Computed values

* trigonal AlCuPt (P3m1): r2SCAN meta-GGA single-crystal elastic constant C13 121.9 GPa, single-crystal elastic constant C33 305.5 GPa, single-crystal elastic constant C44 59.02 GPa, Drude ħω_p (rms average over x, y and z) 7.155 eV, Drude plasma frequency for light polarized in the basal plane 6.798 eV, ω_p ∥ c 7.819 eV
* AlB2-type B2Nb (P6/mmm), at p = 2 GPa: DFT (PBEsol) single-crystal elastic constant C13 202.6 GPa, single-crystal elastic constant C33 474.9 GPa, single-crystal elastic constant C44 245.9 GPa, isotropic Poisson ratio (VRH) 0.209, v_L (polycrystal) 9.325 km/s, transverse elastic wave velocity in the polycrystal 5.655 km/s
* Tl (P63/mmc): DFT (PBEsol) single-crystal elastic constant C13 29.74 GPa, single-crystal elastic constant C33 60.65 GPa, single-crystal elastic constant C44 9.62 GPa, isotropic Poisson ratio (VRH) 0.422, v_L (polycrystal) 1.918 km/s, transverse elastic wave velocity in the polycrystal 0.705 km/s [lab value: C13 = 29 GPa (single crystal, 300 K, ultrasonic pulse-echo), C33 = 52.8 GPa (single crystal, 300 K, ultrasonic pulse-echo), C44 = 7.2 GPa (hexagonal, single crystal, 298 K), Poisson's ratio = 0.45 (α-Tl, hcp), longitudinal speed of sound = 1630 m/s (hcp), transverse speed of sound = 480 m/s]
* alpha-B2Mo (P6/mmm): r2SCAN meta-GGA single-crystal elastic constant C13 227.8 GPa, single-crystal elastic constant C33 408.0 GPa, single-crystal elastic constant C44 157.0 GPa, Drude ħω_p (rms average over x, y and z) 8.435 eV, Drude plasma frequency for light polarized in the basal plane 8.085 eV, ω_p ∥ c 9.095 eV
* rhombohedral AlCdInO4 (R3m): DFT (PBEsol) single-crystal elastic constant C13 127.2 GPa, single-crystal elastic constant C33 290.9 GPa, single-crystal elastic constant C44 23.94 GPa, isotropic Poisson ratio (VRH) 0.388, v_L (polycrystal) 5.909 km/s, transverse elastic wave velocity in the polycrystal 2.525 km/s
* trigonal MgS2TeZn2 (P3m1): DFT (PBEsol) single-crystal elastic constant C13 36.61 GPa, single-crystal elastic constant C33 103.2 GPa, single-crystal elastic constant C44 20.20 GPa, isotropic Poisson ratio (VRH) 0.321, v_L (polycrystal) 4.696 km/s, transverse elastic wave velocity in the polycrystal 2.409 km/s
* CdZnSe2 (P-4m2): DFT (PBEsol) single-crystal elastic constant C13 50.63 GPa, single-crystal elastic constant C33 78.07 GPa, single-crystal elastic constant C44 28.76 GPa, isotropic Poisson ratio (VRH) 0.342, v_L (polycrystal) 3.945 km/s, transverse elastic wave velocity in the polycrystal 1.933 km/s
* trigonal GaInN3Sc (P3m1): DFT (PBEsol) single-crystal elastic constant C13 101.0 GPa, single-crystal elastic constant C33 398.4 GPa, single-crystal elastic constant C44 94.87 GPa, isotropic Poisson ratio (VRH) 0.278, v_L (polycrystal) 7.119 km/s, transverse elastic wave velocity in the polycrystal 3.948 km/s
* trigonal C2HfTa (P-3m1): DFT (PBEsol) single-crystal elastic constant C13 113.4 GPa, single-crystal elastic constant C33 694.2 GPa, single-crystal elastic constant C44 124.0 GPa, Drude ħω_p (rms average over x, y and z) 5.003 eV, Drude plasma frequency for light polarized in the basal plane 5.013 eV, ω_p ∥ c 4.983 eV
* NiAs-type PdSb: r2SCAN meta-GGA single-crystal elastic constant C13 82.79 GPa, single-crystal elastic constant C33 177.4 GPa, single-crystal elastic constant C44 44.62 GPa, Drude ħω_p (rms average over x, y and z) 6.845 eV, Drude plasma frequency for light polarized in the basal plane 6.866 eV, ω_p ∥ c 6.804 eV
* mixed-valence perovskite AuCsI3: DFT (PBEsol) single-crystal elastic constant C13 3.55 GPa, single-crystal elastic constant C33 29.21 GPa, single-crystal elastic constant C44 3.11 GPa, isotropic Poisson ratio (VRH) 0.324, v_L (polycrystal) 1.964 km/s, transverse elastic wave velocity in the polycrystal 1.003 km/s
* Li3As (P63/mmc): DFT (PBEsol) single-crystal elastic constant C13 2.78 GPa, single-crystal elastic constant C33 94.76 GPa, single-crystal elastic constant C44 22.16 GPa, isotropic Poisson ratio (VRH) 0.165, v_L (polycrystal) 5.575 km/s, transverse elastic wave velocity in the polycrystal 3.532 km/s
* tetragonal Al2RhTi (P4/mmm): r2SCAN meta-GGA single-crystal elastic constant C13 119.1 GPa, single-crystal elastic constant C33 222.6 GPa, single-crystal elastic constant C44 115.7 GPa, Drude ħω_p (rms average over x, y and z) 4.950 eV, Drude plasma frequency for light polarized in the basal plane 5.316 eV, ω_p ∥ c 4.121 eV
* trigonal CHfNZr (P3m1): DFT (PBEsol) single-crystal elastic constant C13 108.3 GPa, single-crystal elastic constant C33 547.2 GPa, single-crystal elastic constant C44 128.8 GPa, Drude ħω_p (rms average over x, y and z) 4.449 eV, Drude plasma frequency for light polarized in the basal plane 3.725 eV, ω_p ∥ c 5.624 eV
* Ta2CuAl (P4/mmm): DFT (PBEsol) single-crystal elastic constant C13 132.0 GPa, single-crystal elastic constant C33 246.9 GPa, single-crystal elastic constant C44 120.7 GPa, Drude ħω_p (rms average over x, y and z) 4.888 eV, Drude plasma frequency for light polarized in the basal plane 5.542 eV, ⟨ρλ⟩ (orientational average) 10.35 10⁻¹⁶ Ω m²
* L10 PdZn: DFT-LDA single-crystal elastic constant C13 176.8 GPa, single-crystal elastic constant C33 210.6 GPa, single-crystal elastic constant C44 102.6 GPa, Drude ħω_p (rms average over x, y and z) 7.515 eV, Drude plasma frequency for light polarized in the basal plane 6.490 eV, ω_p ∥ c 9.230 eV
* trigonal AlNiRh (P3m1): r2SCAN meta-GGA single-crystal elastic constant C13 111.3 GPa, single-crystal elastic constant C33 403.7 GPa, single-crystal elastic constant C44 70.04 GPa, Drude ħω_p (rms average over x, y and z) 5.507 eV, Drude plasma frequency for light polarized in the basal plane 6.231 eV, ω_p ∥ c 3.652 eV
* tetragonal Al4As3Sb (I-42m): DFT (PBEsol) single-crystal elastic constant C13 50.41 GPa, single-crystal elastic constant C33 98.91 GPa, single-crystal elastic constant C44 46.78 GPa, isotropic Poisson ratio (VRH) 0.271, hardness (Vickers, empirical estimate) 5.454 GPa, v_L (polycrystal) 5.452 km/s
* trigonal AlGaInP3 (P3m1): DFT (PBEsol) single-crystal elastic constant C13 42.28 GPa, single-crystal elastic constant C33 156.1 GPa, single-crystal elastic constant C44 36.92 GPa, isotropic Poisson ratio (VRH) 0.272, hardness (Vickers, empirical estimate) 6.333 GPa, v_L (polycrystal) 5.898 km/s
* hcp Sc (P63/mmc), at p = 2 GPa: DFT (PBEsol) single-crystal elastic constant C13 34.92 GPa, single-crystal elastic constant C33 115.3 GPa, single-crystal elastic constant C44 34.34 GPa, isotropic Poisson ratio (VRH) 0.261, v_L (polycrystal) 5.877 km/s, transverse elastic wave velocity in the polycrystal 3.343 km/s [lab value: Sc (P63/mmc) at ambient pressure: C13 = 29.4 GPa (295 K, measured values compiled by Hearmon), Poisson's ratio = 0.269, longitudinal speed of sound = 5.57 km/s, transverse speed of sound = 3.07 km/s; Sc (hcp, P63/mmc) at ambient pressure: C33 = 107 GPa (300 K), C44 = 27.7 GPa (single crystal, 298 K)]
* Cu2RhPt (I4/mmm): r2SCAN meta-GGA single-crystal elastic constant C13 197.6 GPa, single-crystal elastic constant C33 220.2 GPa, single-crystal elastic constant C44 99.20 GPa, Drude ħω_p (rms average over x, y and z) 5.231 eV, Drude plasma frequency for light polarized in the basal plane 5.484 eV, ω_p ∥ c 4.687 eV
* D022 Al3Ta (I4/mmm): DFT (PBEsol) single-crystal elastic constant C13 58.86 GPa, single-crystal elastic constant C33 290.6 GPa, single-crystal elastic constant C44 109.9 GPa, Drude ħω_p (rms average over x, y and z) 1.979 eV, Drude plasma frequency for light polarized in the basal plane 1.931 eV, ω_p ∥ c 2.072 eV
* rhombohedral CaMgO2 (R-3m): DFT (PBEsol) single-crystal elastic constant C13 68.02 GPa, single-crystal elastic constant C33 274.8 GPa, single-crystal elastic constant C44 89.77 GPa, isotropic Poisson ratio (VRH) 0.231, v_L (polycrystal) 8.420 km/s, transverse elastic wave velocity in the polycrystal 4.978 km/s
* γ''-NbNi3 (I4/mmm): DFT (PBEsol) single-crystal elastic constant C13 177.2 GPa, single-crystal elastic constant C33 339.6 GPa, single-crystal elastic constant C44 126.4 GPa, isotropic Poisson ratio (VRH) 0.313, v_L (polycrystal) 6.246 km/s, transverse elastic wave velocity in the polycrystal 3.259 km/s
* tetragonal MgO2Zn (P4/mmm), (001) in-plane biaxial strain of +1.2%: DFT (PBEsol) single-crystal elastic constant C13 120.9 GPa, single-crystal elastic constant C33 296.8 GPa, single-crystal elastic constant C44 112.0 GPa, strain energy E_s 1.926 meV/atom, mean in-plane stress σ_∥ (positive = tensile) 3.328 GPa, isotropic Poisson ratio (VRH) 0.263
* rhombohedral CdSSeZn (R3m): DFT (PBEsol) single-crystal elastic constant C13 42.83 GPa, single-crystal elastic constant C33 109.6 GPa, single-crystal elastic constant C44 18.67 GPa, isotropic Poisson ratio (VRH) 0.345, v_L (polycrystal) 4.258 km/s, transverse elastic wave velocity in the polycrystal 2.071 km/s
* GaAl2SbAs2 (I-4m2): DFT (PBEsol) single-crystal elastic constant C13 47.26 GPa, single-crystal elastic constant C33 97.03 GPa, single-crystal elastic constant C44 44.50 GPa, isotropic Poisson ratio (VRH) 0.265, hardness (Vickers, empirical estimate) 5.365 GPa, v_L (polycrystal) 5.028 km/s
* trigonal HfMoN (P3m1): r2SCAN meta-GGA single-crystal elastic constant C13 150.3 GPa, single-crystal elastic constant C33 446.1 GPa, single-crystal elastic constant C44 103.1 GPa, Drude ħω_p (rms average over x, y and z) 4.600 eV, Drude plasma frequency for light polarized in the basal plane 4.483 eV, ω_p ∥ c 4.826 eV
* tetragonal InN2Sc (P-4m2): DFT (PBEsol) single-crystal elastic constant C13 122.9 GPa, single-crystal elastic constant C33 165.9 GPa, single-crystal elastic constant C44 60.87 GPa, isotropic Poisson ratio (VRH) 0.359, v_L (polycrystal) 6.155 km/s, transverse elastic wave velocity in the polycrystal 2.888 km/s
* hexagonal AsMo2P (P-6m2): DFT (PBEsol) single-crystal elastic constant C13 163.9 GPa, single-crystal elastic constant C33 459.1 GPa, single-crystal elastic constant C44 173.6 GPa, Drude ħω_p (rms average over x, y and z) 5.299 eV, Drude plasma frequency for light polarized in the basal plane 4.929 eV, ω_p ∥ c 5.971 eV
* rhombohedral C2GeW (R3m): DFT (PBEsol) single-crystal elastic constant C13 108.4 GPa, single-crystal elastic constant C33 417.8 GPa, single-crystal elastic constant C44 58.34 GPa, Drude ħω_p (rms average over x, y and z) 3.861 eV, Drude plasma frequency for light polarized in the basal plane 4.067 eV, ω_p ∥ c 3.412 eV
* tetragonal Al3Cu (P4/mmm): DFT (PBEsol) single-crystal elastic constant C13 50.84 GPa, single-crystal elastic constant C33 183.9 GPa, single-crystal elastic constant C44 46.12 GPa, isotropic Poisson ratio (VRH) 0.272, v_L (polycrystal) 6.436 km/s, transverse elastic wave velocity in the polycrystal 3.603 km/s